Calculated properties

Compound & Space group & Case & Functional & Remark & Result & observed \\
\hline
cubic K$_{2}$HfBr$_{6}$ & Fm-3m & - & HSE06 & - & calculated least direct gap 4.21 eV; calculated band gap with spin-orbit coupling 4.04 eV; calculated least direct gap with spin-orbit coupling 4.04 eV & - \\
K2MoO2S2 & C2/c & - & r2SCAN+rVV10 & - & calculated least direct gap 2.45 eV & - \\
rhombohedral K$_{7}$BaY$_{2}$B$_{15}$O$_{30}$ & R32 & - & HSE06 & - & calculated least direct gap 6.21 eV; calculated band gap with spin-orbit coupling 6.18 eV & - \\
trigonal Cs$_{3}$Tl(SO$_{4}$)$_{2}$ & P-3m1 & - & r2SCAN & - & calculated least direct gap 4.92 eV; calculated band gap with spin-orbit coupling 4.31 eV & - \\
trigonal TlSrYCl$_{6}$ & P-31c & - & r2SCAN+rVV10 & - & calculated least direct gap 4.75 eV; calculated band gap with spin-orbit coupling 4.39 eV & - \\
tetragonal Nb$_{4}$Rh$_{5}$As$_{5}$ & I-4 & - & HSE06 & - & calculated least direct gap 1.74 eV; calculated band gap with spin-orbit coupling 1.46 eV & - \\
FrCuUSe3 & Cmcm & - & r2SCAN+rVV10 & - & calculated least direct gap 0.63 eV & - \\
Cs2PbGe & P-42c & - & HSE06 & - & calculated least direct gap 1.30 eV; calculated band gap with spin-orbit coupling 1.14 eV & - \\
hexagonal Be$_{3}$Al$_{2}$Si$_{6}$O$_{18}$ & P6/mcc & - & HSE06+D3 & - & calculated least direct gap 7.38 eV & band gap = 8.9 eV (single crystal, 300 K, estimate from VUV reflection and luminescence excitation spectra) \\
triclinic LiZnCl$_{3}$ & P-1 & no spin & r2SCAN+rVV10 & - & calculated least direct gap 5.13 eV & - \\
TlAcF4 & I41/amd & - & HSE06 & - & calculated least direct gap 5.87 eV; calculated band gap with spin-orbit coupling 5.58 eV; calculated least direct gap with spin-orbit coupling 5.70 eV & - \\
Sm3GaO6 & Cmc21 & - & HSE06 & 4f levels left out & calculated least direct gap 5.47 eV & - \\
infinite-layer CaCuO$_{2}$ & - & - & HSE06 & - & calculated least direct gap 3.08 eV & - \\
Be5Se4S & I-4m2 & - & HSE06 & - & calculated least direct gap 3.64 eV & - \\
orthorhombic Cs$_{2}$Li$_{4}$BiSb & Pmm2 & - & HSE06 & - & calculated least direct gap 1.16 eV; calculated band gap with spin-orbit coupling 0.95 eV; calculated least direct gap with spin-orbit coupling 0.95 eV & - \\
NH4CdCl3 & Pnma & - & r2SCAN+rVV10 & - & calculated least direct gap 4.44 eV & - \\
monoclinic NbS$_{2}$Cl$_{2}$ & C2/m & on the r2SCAN+rVV10 structure & PBE0 & it relaxed far from the starting structure & calculated least direct gap 3.14 eV & - \\
cubic Cs$_{3}$BiS$_{3}$ & P2$_{1}$3 & - & HSE06 & - & calculated least direct gap 3.29 eV; calculated band gap with spin-orbit coupling 3.07 eV & - \\
cubic Rb2NaRhF6 & Fm-3m, no. 225 & - & GW (G0W0 from r2SCAN) & - & calculated least direct gap 6.34 eV; quasiparticle weight at valence top 0.79; quasiparticle weight at conduction bottom 0.81; calculated band gap with spin-orbit coupling 6.25 eV; calculated least direct gap with spin-orbit coupling 6.25 eV & - \\
C14H8Se2 & P21/c & - & HSE06 & - & calculated least direct gap 3.10 eV; calculated band gap with spin-orbit coupling 3.10 eV & - \\
trigonal CaBr$_{2}$·6H$_{2}$O & P321 & - & GW (G0W0 from r2SCAN) & - & calculated least direct gap 7.13 eV; quasiparticle weight at valence top 0.82; quasiparticle weight at conduction bottom 0.87; calculated band gap with spin-orbit coupling 7.10 eV; calculated least direct gap with spin-orbit coupling 7.10 eV & - \\
orthorhombic Cs$_{4}$LiPu$_{3}$O$_{12}$ & Fmm2 & - & HSE06 & - & calculated least direct gap 2.34 eV & - \\
Ac2NiNpO8 & P-1 & - & HSE06 & - & calculated least direct gap 2.55 eV; calculated band gap with spin-orbit coupling 2.36 eV & - \\
LiAl2Te3I & Cm & - & HSE06 & - & calculated least direct gap 2.69 eV; calculated band gap with spin-orbit coupling 2.52 eV & - \\